Formula, Space group, System, Functional, Result, measured
CsCl-type OsTi, -, -, LDA, average DOS within approximately ±0.2 eV of the Fermi level 0.219 states/eV per atom; unscreened plasma energy averaged over polarisation directions 4.927 eV; directionally averaged resistivity–mean free path product 16.65 10⁻¹⁶ Ω m², -
hcp Y, -, +1.5% (0001) biaxial strain, PET-OMat-S (machine-learned potential), mean atomic volume 33.5 Å³/atom, unstrained Y (P63/mmc): volume 33.18 Å³/atom (diffraction)
Y2CI2, R-3m, -, r2SCAN+rVV10, theoretical density 5.47 g/cm^3; formation energy ΔE_cp relative to the most competing phases -7 meV/atom; cohesive energy 5.07 eV per atom, -
aragonite-type LaBO3, -, -, r2SCAN+rVV10, mean atomic volume 12.2 Å³/atom, volume 12.52 Å³/atom (diffraction)
rutile SnO2, P42/mnm, "+1% uniaxial strain along [001], other dimensions held", WC, calculated smallest valence-to-conduction band gap at the same k-point 0.707 eV, "unstrained SnO2 (rutile, P42/mnm): band gap 3.5 eV"
BaBiCuS3, P21/m, -, "r2SCAN, of the electrons alone", index of refraction 2.741; optical anisotropy Δn 0.418, -
hexagonal NiSe, P6_3/mmc, -, PBE, lowest optical phonon frequency at Γ (imaginary shown as negative) 110.3 cm-1, -
Os2Ca2O7, Imm2, -, r²SCAN, magnetic moment 0.00 μB per atom, -
Ir3Gd, P6_3/mmc, -, r²SCAN, theoretical density 17.24 g/cm^3; formation energy ΔE_cp relative to the most competing phases 7 meV/atom; cohesive energy 6.96 eV per atom; density of states at the Fermi energy 0.76 per eV per atom, -
Ir2MgCe2Li2, Cmmm, -, r²SCAN, theoretical density 7.37 g/cm^3; cohesive energy 4.28 eV per atom; density of states at the Fermi energy 0.81 per eV per atom, -
TlLi5B4, P-3m1, -, r²SCAN, mean atomic volume 13.8 Å³/atom, -
Cr2ZnTeSe3, R-3m, -, PBEsol, magnetic moment 0.85 μB per atom, -